DFT results

Compound & Space group & System & measured & Method & Remark & Result \\
\hline
Ta$_{3}$Se & No. 223 & - & - & DFT (PBEsol) & - & lowest optical phonon frequency at Γ (imaginary shown as negative) 85.21 cm-1 \\
CaSb$_{10}$O$_{10}$S$_{6}$ & No. 15 & 121Sb Mössbauer parameters & - & r2SCAN meta-GGA & - & average Mössbauer isomer shift (IS) referenced to InSb -4.08 mm/s \\
SrBi$_{3}$Ru$_{4}$O$_{14}$ & No. 5 & - & - & r2SCAN meta-GGA & - & bandgap calculated with spin–orbit coupling (SOC) 0.00 eV \\
CsAsS2 & C2/c & - & - & r2SCAN+rVV10 & - & electron effective mass for density of states calculations 1.8 m0; electron effective density of states (Nc) at 300 K 6.3e+19 per cm³; energy of the next conduction band above the lowest one 0.13 eV; m$_{h}$* 4.3 m0; effective hole mass for density of states calculations 10 m0; effective density of states in the valence band at 300 K 8.3e+20 per cm³ \\
YHfSi & P4/nmm & - & - & r2SCAN meta-GGA & the magnetic order is undecided & maximum local magnetic moment 0.15 Bohr magnetons; net magnetization 0.01 T; unsigned degree of spin polarisation at E$_{F}$ 19 %; FM stabilisation energy against the most favourable competing order 1 meV per magnetic atom \\
ZnMo2O7 & P21 & - & - & r2SCAN meta-GGA & - & calculated direct band gap 3.67 eV \\
Rb2PtCl2F4 & I4/mmm & - & - & r2SCAN shifted to the HSE06 gap & - & static refractive index n(0) 1.71; optical permittivity ε$_{opt}$ 2.93; index of refraction n for 589 nm light 1.75; Δn (long-wavelength limit) 0.220; optical anisotropy Δn (589 nm) 0.257; Abbe number V$_{d}$ 28 \\
C$_{3}$H$_{12}$Li$_{2}$N$_{6}$O$_{7}$S & No. 15 & - & - & r2SCAN+rVV10 & - & elastic modulus c$_{44}$ 4.8 GPa; elastic modulus c$_{55}$ 6.5 GPa; elastic modulus c$_{66}$ 9.6 GPa; elastic modulus c$_{15}$ 6.7 GPa; elastic modulus c$_{25}$ 1.3 GPa; elastic modulus c$_{35}$ 0.8 GPa \\
Y$_{5}$Sc$_{3}$As$_{8}$ & No. 166 & - & - & r2SCAN meta-GGA & - & c$_{44}$ 68.25 GPa; isotropic Poisson ratio (VRH) 0.223; v$_{L}$ (polycrystal) 5.519 km/s; isotropic aggregate V$_{S}$ 3.297 km/s; elastic-constant Debye temperature T$_{D}$ 381.0 K \\
Y$_{3}$Mg$_{3}$Ir$_{2}$Ag(10-10) surface & No. 189 & top layer half a plane of YMgAg, then Mg & - & r2SCAN meta-GGA & - & specific surface energy 1.14 J/m2 \\
Ca$_{4}$MgTe$_{5}$ & No. 71 & -1% biaxial strain in the (001) plane & - & mBJ & - & calculated minimum direct band gap 2.348 eV \\
Sn3Se4 & C2/m & - & - & r2SCAN+rVV10 & metallic, and in good metals electrons carry most of the heat & B/G 3.39; speed of sound (longitudinal) 3.34 km/s; transverse sound velocity 1.54 km/s; mean acoustic wave velocity 1.73 km/s; Debye temperature T$_{D}$ 171 K; minimum lattice thermal conductivity κ$_{min}$ 0.39 W/(m K) \\
ordered Ba$_{0.5}$Ca$_{0.5}$RhIn$_{2}$ & No. 38 & - & - & r2SCAN meta-GGA & - & free-carrier plasma frequency 3.95 eV; rms electron group velocity at E$_{F}$ 5.60 ×10⁵ m/s; λ × ρ$_{0}$ 18.6 ×10⁻¹⁶ Ω m²; lowest plasma frequency ω$_{p}$ 2.90 eV; maximum Drude plasma frequency 4.63 eV; ρ × λ (best axis) 13.2 ×10⁻¹⁶ Ω m² \\
Ag$_{3}$In$_{2}$GaSe$_{6}$ & No. 5 & - & - & r2SCAN+rVV10 and r2SCAN & - & elastic modulus c$_{46}$ 0.1 GPa \\
V$_{6}$MnIn & No. 200 & - & - & r2SCAN meta-GGA & - & vanadium electric field gradient (V$_{zz}$) -3.02 ×10²¹ V/m²; electric field gradient asymmetry η at the vanadium nucleus 0.92; V NQCC (absolute value) 3.79 MHz; highest nuclear quadrupole resonance frequency of vanadium 0.739 MHz; manganese electric field gradient (V$_{zz}$) 0.00 ×10²¹ V/m²; indium electric field gradient (V$_{zz}$) 0.00 ×10²¹ V/m² \\
vacancy-ordered double perovskite Rb$_{2}$SnCl$_{6}$ & - & -1% uniaxial strain along [001] & unstrained Rb2SnCl6 (Fm-3m): optical gap = 4.42 eV (powder, diffuse reflectance) & GW (G₀W₀@HSE06) & - & calculated band gap 5.64 eV \\